When rock-salt CaSe (P = 6 GPa) is calculated with r2SCAN meta-GGA, the calculated smallest valence-to-conduction band gap at the same k-point is 3.314 eV. When CaSe (NaCl type, Fm-3m) at ambient pressure is measured, the smallest direct gap is 4.9 eV (single crystal, 2 K, direct gap at X point).
When rock-salt AgCl (space group Fm-3m, #225) (P = 4 GPa) is calculated with r2SCAN meta-GGA, the calculated smallest valence-to-conduction band gap at the same k-point is 3.774 eV. Experiment gives AgCl (Fm-3m) at ambient pressure a smallest direct gap of 5.15 eV.
When HfO8Ti3 (space group C2/m, #12) (+2.25% shear deformation between [100] and [010]) is calculated with GW (G0W0 from PBE) (remark: doubtful: differences from other cells or methods may come from unequal k-meshes, smearings or other settings), the calculated smallest valence-to-conduction band gap at the same k-point is 3.334 eV.
When 3R-CuInO2 is calculated with HSE03, the calculated smallest valence-to-conduction band gap at the same k-point is 2.363 eV.
We ran HSE06@PBE on 2H-MoSSe and found that its calculated smallest valence-to-conduction band gap at the same k-point is 2.039 eV.
When Be2MgN2 (space group P-3m1, #164) (P = 1.5 GPa) is calculated with GW (G0W0 from PBEsol), the calculated smallest valence-to-conduction band gap at the same k-point is 6.920 eV.
We ran GW (G0W0 from PBE) on cuprite Cu2O (P = 20 GPa) and found that its calculated smallest valence-to-conduction band gap at the same k-point is 0.659 eV. Experiment gives Cu2O (cuprite, Pn-3m) at ambient pressure a band gap of 2.17 eV.
When wurtzite BeO (space group P6_3mc, #186) is calculated with GW (G0W0 from PBEsol), the calculated smallest valence-to-conduction band gap at the same k-point is 10.39 eV. Measurements on it find a band gap of 10.2 eV (bromellite).
When a nanosheet of BrGeI (2L, θ = 180°, I atop Ge) is calculated with rev-vdW-DF2, the calculated smallest valence-to-conduction band gap at the same k-point is 2.214 eV.
When MgO (space group Fm-3m, #225) ((110) biaxial strain, ε = +2%) is calculated with r2SCAN+rVV10, the calculated smallest valence-to-conduction band gap at the same k-point is 5.324 eV. Measurements on unstrained MgO (magnesia, Fm-3m) find a band gap of 7.8 eV.
We ran HSEsol on rock-salt BaTe (space group Fm-3m) (+1.5% uniaxial strain along [110], other dimensions held) and found that its calculated smallest valence-to-conduction band gap at the same k-point is 2.615 eV.
We ran DFT-LDA on AlIn2N3 (space group P-3m1, #164) and found that its calculated smallest valence-to-conduction band gap at the same k-point is 1.257 eV.
When NaBiHf2O6 (space group R3) is calculated with DFT-LDA, the calculated smallest valence-to-conduction band gap at the same k-point is 3.280 eV.
When SiO2 (space group C2/c) (-4.5% uniaxial strain along [010], other dimensions held) is calculated with GLLB-SC, the calculated smallest valence-to-conduction band gap at the same k-point is 10.00 eV. In experiments on unstrained SiO2 (P42/mnm), the optical gap is 8.75 eV (single crystal, 290 K, optical absorption threshold).
We ran RPBE on HfS4Zr (space group P-3m1, #164) and found that its calculated smallest valence-to-conduction band gap at the same k-point is 1.472 eV.
When OSSn (space group P2_13, #198) is calculated with B3LYP, the calculated smallest valence-to-conduction band gap at the same k-point is 1.168 eV.